Calculated properties

indium tin sulfide (In$_2$Sn$_3$S$_7$) (P2$_1$/m, #11) | r²SCAN | computed band gap 0.69 eV
MoRh$_2$ intermetallic (Cmcm, #63) | HISS+SOC | computed band gap 0.00 eV [lab value: MoRh2 (ε, hexagonal, P63/mmc): band gap 0 eV (a metal, no gap)]
Ag$_2$GeSeS$_2$ (Cmc2$_1$, #36) | HSE | computed band gap 1.48 eV
Sr$_7$CdGa$_{16}$Te$_{16}$Se$_{16}$ (P2, #3) | HSEsol | computed band gap 1.68 eV
Ir$_3$Pb$_7$ intermetallic (Im$\bar{3}$m, #229), same cell size and shape as Ir$_3$Sn$_7$ | MS2 | computed band gap 0.00 eV
barium iridium oxide (Ba$_2$IrO$_4$) (P2$_1$/c, #14) | HSE | computed band gap 2.31 eV [lab value: Ba2IrO4 (I4/mmm): band gap 0.11 eV (film, 295 K, optical absorption edge)]
SiTeS$_4$ (C2/m, #12) | r2SCAN+rVV10 | computed band gap 0.45 eV
wurtzite BeO (P63mc) | LMBJ | computed band gap 9.85 eV [lab value: band gap 10.59 eV (ground-state structure, not zinc-blende; at Γ)]
MgGePAs (I2$_1$2$_1$2$_1$, #24) | HSE | computed band gap 1.98 eV
C3H5As3O8 (Cmc21) | HSE06+D3(BJ) | computed band gap 3.85 eV
Y4AlS3 (I4/mmm) | r2SCAN+SOC | computed band gap 0.00 eV
CoCu$_{11}$ intermetallic (C2/m, #12), biaxial ε$_∥$ = +4.5%, (010) plane | HSE | computed band gap 0.00 eV
RbMgN$_3$O$_6$ (R3, #146) | r²SCAN | computed band gap 3.14 eV
scandium palladium germanide (ScPd$_6$Ge$_2$) (P$\bar{6}$2m, #189) | r²SCAN | computed band gap 0.00 eV
barium bismuth oxide (Ba$_4$Bi$_2$O) (P2$_1$/m, #11) | r2SCAN+rVV10 | computed band gap 0.98 eV
LaCuGaAl2 (Imm2) | DFT-LDA | computed band gap 0.00 eV
strontium lanthanum bismuth sulfide (SrLaBi$_2$S$_6$) (P2$_1$/c, #14) | r2SCAN+rVV10 | computed band gap 0.93 eV
ZrZnPbAl (Pmmm) | optB86b-vdW | computed band gap 0.00 eV
BaAg$_2$GeTe$_3$S (P1, #1) | HSE | computed band gap 0.63 eV
rubidium zinc tin fluoride (Rb$_2$ZnSnF$_6$) (Fm$\bar{3}$m, #225) | HSE | computed band gap 4.48 eV
Fe$_4$Ir intermetallic (I4/m, #87), ε_[110] = +3%, uniaxial | PBEsol+SOC | computed band gap 0.00 eV
NbSn2PtTe8 (P2/m) | vdW-DF2 | computed band gap 0.00 eV
Ga$_3$AlP$_3$Sb(11$\bar{2}$0) surface (R3m, #160), thickness t = 7.9 Å | r²SCAN | computed band gap 1.24 eV
TiIrCoAl intermetallic (P4mm, #99), (110) surface plane, thickness t = 6.4 Å | HSE | computed band gap 0.00 eV
MgCd$_3$SeTe$_3$ (Cm, #8) | HISS | computed band gap 1.95 eV
lutetium cobalt germanide (Lu$_5$Co$_4$Ge$_{10}$) (P4/mbm, #127) | r²SCAN | computed band gap 0.00 eV
zincblende ScN | PBE0 | computed band gap 4.36 eV [lab value: ScN (Fm-3m): band gap 0.9 eV]
barium strontium oxide (Ba$_3$SrO$_8$) (Fmmm, #69) | HSE | computed band gap 3.93 eV
AsPTe$_2$S$_4$ (P1, #1) | B3LYP | computed band gap 2.02 eV
copper nickel gallium fluoride (CuNiGaF$_6$) (P$\bar{3}$1c, #163) | HSE | computed band gap 2.32 eV
In2BP3 (I-4m2), -1.2% biaxial strain in the (001) plane | HSE | computed band gap 0.92 eV
Cd3S2Se (Immm), at 1.5 GPa | r²SCAN | computed band gap 0.32 eV